Calculated properties

At the PBEsol level, GeS2 [I-42d] (+2.4% uniaxial strain along [110], other dimensions held) shows a min. optical phonon freq. at Γ (imag. as negative) of 85.47 cm^-1.
According to PET-MAD-S 1.6 (machine-learned potential), Pt1 Se1 Sn1 [Pca2₁, #29] has a min. optical phonon freq. at Γ (imag. as negative) of 79.77 cm^-1, a κl,avg (300 K) of 11.19 W/m-K and an isotopically pure lattice thermal conductivity κ_pure at room temperature, averaged over x, y and z of 11.40 W/m-K.
At the r²SCAN level, Cr3 Ir2 Pt1 Zr6 [Cmmm, #65] shows a min. optical phonon freq. at Γ (imag. as negative) of 60.42 cm^-1.
According to HSE06, C3 N1 Ti4 [Pm-3m, #221] has a min. optical phonon freq. at Γ (imag. as negative) of 305.1 cm^-1.
At the SevenNet-l3i5 (machine-learned potential) level, Cu1 K1 O1 [I4/mmm, #139] (biaxially strained by -3% in the (001) plane) shows a min. optical phonon freq. at Γ (imag. as negative) of 52.90 cm^-1.
At the r²SCAN level, Li3 N1 [P6/mmm, #191] (+2% equibiaxial strain in (0001), other strain components zero) (remark: doubtful: two programs disagree under PBEsol) shows a min. optical phonon freq. at Γ (imag. as negative) of 67.12 cm^-1.
According to PBEsol, Ge1 Mg2 Se4 [Fd-3m, #227] (at p = 4.5 GPa) has a min. optical phonon freq. at Γ (imag. as negative) of 40.97 cm^-1.
At the PBEsol level, SC16 GaAs [Pa-3, #205] (uniaxially strained by +2% along [001]) shows a min. optical phonon freq. at Γ (imag. as negative) of 60.42 cm^-1.
According to r²SCAN, Na2BaSrSb2 [P-4m2] (on the lattice of Na2BaSrAs2) has a min. optical phonon freq. at Γ (imag. as negative) of 57.33 cm^-1.
According to PBEsol, Li1 Mg1 O4 V1 [Cmcm, #63] (at p = 5 GPa) has a min. optical phonon freq. at Γ (imag. as negative) of 106.9 cm^-1.
At the r²SCAN level, Cd2 Hg3 Se5 [R3m, #160] shows a min. optical phonon freq. at Γ (imag. as negative) of 17.22 cm^-1.
According to GFN1-xTB (tight binding), Hf1 In3 N4 [Pm-3m, #221] (biaxially strained by +0.8% in the (110) plane) has a min. optical phonon freq. at Γ (imag. as negative) of -196.9 cm^-1.
According to r²SCAN+D3(BJ), Ga3AlP2As2 [Pmm2] (at 1 GPa) has a min. optical phonon freq. at Γ (imag. as negative) of 73.69 cm^-1, a direction-averaged optical dielectric constant of 9.450 and a static refractive index n(0) averaged over directions of 3.074.
According to PBEsol, CrB-type YCo has a min. optical phonon freq. at Γ (imag. as negative) of 109.5 cm^-1.
According to r²SCAN, Cd3 Hg3 Se1 Te5 [Pmm2, #25] has a min. optical phonon freq. at Γ (imag. as negative) of 13.63 cm^-1, a κl,avg (300 K) of 0.779 W/m-K and an isotopically pure lattice thermal conductivity κ_pure at room temperature, averaged over x, y and z of 0.781 W/m-K.
According to PBEsol, V5RhAl2 [P-4m2] has a min. optical phonon freq. at Γ (imag. as negative) of 162.2 cm^-1, a phonon-limited basal-plane resistivity at room temperature of 89.08 μΩ cm, a ρph(300 K) along c of 162.4 μΩ cm, an electron-phonon coupling strength λ of 0.514 and an electron mean free path at room temperature of 2.539 nm.
At the r²SCAN level, C6 Mo1 Ru1 Si4 [P3m1, #156] shows a min. optical phonon freq. at Γ (imag. as negative) of 72.43 cm^-1.
At the vdW-DF3-opt1 level, LaInF6 [Fm-3m] shows a min. optical phonon freq. at Γ (imag. as negative) of -30.33 cm^-1.
According to PET-OMAD-S (machine-learned potential), Nb3 Ta1 Ti2 [Cmmm, #65] (lattice parameters set to Ti₂TaMo₃ values) has a min. optical phonon freq. at Γ (imag. as negative) of 85.39 cm^-1.
At the PBEsol level, CdZnS2 [R3m] shows a min. optical phonon freq. at Γ (imag. as negative) of 35.02 cm^-1.
According to MACE-MPA-0 (machine-learned potential), Ga2 Ni1 Pd1 Ti2 [P-6m2, #187] (at p = 12 GPa) has a min. optical phonon freq. at Γ (imag. as negative) of 75.40 cm^-1.
At the PBEsol level, C1 Ge2 Si5 [I-42m, #121] shows a min. optical phonon freq. at Γ (imag. as negative) of 136.1 cm^-1.
At the HSE06 level, CuInSn [Ima2] shows a min. optical phonon freq. at Γ (imag. as negative) of 71.40 cm^-1.
According to r²SCAN, N8 Sc5 Y3 [R-3m, #166] has a min. optical phonon freq. at Γ (imag. as negative) of 73.34 cm^-1, a κl,avg (300 K) of 13.78 W/m-K, a phonon thermal conductivity perpendicular to the c-axis at room temperature of 14.70 W/m-K, a κph ∥ c at room temperature of 11.92 W/m-K and an isotopically pure lattice thermal conductivity κ_pure at room temperature, averaged over x, y and z of 13.78 W/m-K.
According to HSE06, Au6 Cd1 Pd1 [I4/mmm, #139] has a min. optical phonon freq. at Γ (imag. as negative) of 56.17 cm^-1.
At the HSE06 level, Al1 I4 Li1 [I-4, #82] shows a min. optical phonon freq. at Γ (imag. as negative) of 25.38 cm^-1.
According to PBEsol, As1 La1 Ta1 [P4/nmm, #129] has a min. optical phonon freq. at Γ (imag. as negative) of 87.83 cm^-1.
According to EAM (force field), Cu2Al3 [P-3m1] (+1.2% shear strain between [11-20] and [0001]) has a min. optical phonon freq. at Γ (imag. as negative) of 177.4 cm^-1.
According to r²SCAN, Cd6 S1 Se2 Te3 [C2, #5] has a min. optical phonon freq. at Γ (imag. as negative) of -34.73 cm^-1.
According to PBEsol, Cd4 Se1 Te4 Zn1 [I-4m2, #119] (-2.25% equibiaxial strain in (001), other strain components zero) has a min. optical phonon freq. at Γ (imag. as negative) of 25.03 cm^-1.
At the PBEsol level, Pb1 Si5 Sn2 [P-42m, #111] shows a min. optical phonon freq. at Γ (imag. as negative) of 50.96 cm^-1.
At the PET-OMat-S (machine-learned potential) level, Si [Ia-3, #206] (remark: metallic, and in good metals electrons carry most of the heat; the lattice part leaves out scattering by electrons, so may be too high) shows a min. optical phonon freq. at Γ (imag. as negative) of 165.6 cm^-1, a κl,avg (300 K) of 28.57 W/m-K and an isotopically pure lattice thermal conductivity κ_pure at room temperature, averaged over x, y and z of 29.30 W/m-K. In the lab, it shows a thermal conductivity of 20 W/(m K) (polycrystal, 300 K, measured total).